In experiments on CaZn2N2 (P-3m1), a = 3.464, c = 6.01 Å (powder X-ray diffraction). Within MS2, CaZn2N2 (space group P-3m1) is found to have a unit-cell edge length a of 3.436 angstrom and a lattice parameter c of 5.958 angstrom.

ScTa4S8 (scandium tantalum sulfide) (space group P6_3/mmc) was studied in DFT (r2SCAN), where its elastic stiffness constant C11 equals 212 GPa, its elastic stiffness constant C12 equals 57.2 GPa, its elastic stiffness constant C13 equals 37.4 GPa, its elastic stiffness constant C33 equals 122 GPa and its elastic stiffness constant C44 equals 44.2 GPa.

Within DFT (r2SCAN), SrRh2As2 (strontium rhodium arsenide) (space group P4/nmm) is found to have an interband imaginary permittivity ε″ at 0.5 eV of 53, an interband imaginary permittivity ε″ at 0.75 eV of 39, an interband imaginary permittivity ε″ at 1 eV of 26, an interband imaginary permittivity ε″ at 1.25 eV of 27, an interband imaginary permittivity ε″ at 1.5 eV of 22 and an interband imaginary permittivity ε″ at 2 eV of 10.

Within DFT (r2SCAN), the (111) facet of Sc-Os-Ga compound Sc2OsGa (space group Fm-3m) is found to have a γ_surf of 1.66 J/m^2.